Computed values

## AlPa₂GeTe₂ (space group P4̄m2, No. 115)
DFT-r2SCAN results
site magnetic moment (max.): 0.73 μ_B
magnetic polarization J: 0.00 T
magnitude of the spin polarisation of the Fermi-level density of states: 0.0 %
ferromagnetic stabilization energy relative to the lowest competing magnetic order: -21 meV per magnetic atom

## YSbAs (space group P1̄, No. 2)
DFT-r2SCAN results
theoretical density: 6.20 g cm⁻³
energy relative to competing phases: 310 meV/atom
cohesion energy: 4.08 eV atom⁻¹
DOS at EF: 0.23 per eV per atom

## rubidium tetrafluoroborate (space group I4₁/amd, No. 141)
DFT-HSE06 results
theoretical direct band gap: 10.23 eV

## MgAgAs-type hafnium nickel tin
DFT-PBE results
volume per atom: 19 Å³ per atom
measured: volume = 18.76 Å³/atom (diffraction)

## Ba₂NCl (space group R3̄m, No. 166)
DFT-r2SCAN results
theoretical Eg (direct): 1.262 eV

## Rb₂TlPdCl₅ (rubidium thallium palladium chloride) (space group Pmma, No. 51)
DFT-r2SCAN results
magnetic moment per atom: 0.0 μB/atom

## RuCoSi2 (space group P4/mmm), (110) surface, 8.2 Å film
DFT (LDA) results
theoretical bandgap: 0.0 eV

## GeO2 with 45% SnO2, doped with 10^15.6 cm⁻³ Al, grown at 700 °C with anion share 1 and 10^0 bar of hydrogen, annealed at 700 °C
VASP (PBEsol with hybrid band edges) results
remark: hydrogen from H2 or its compound with the anion, whichever gives it the lower chemical potential
EA − EV: 0.632 eV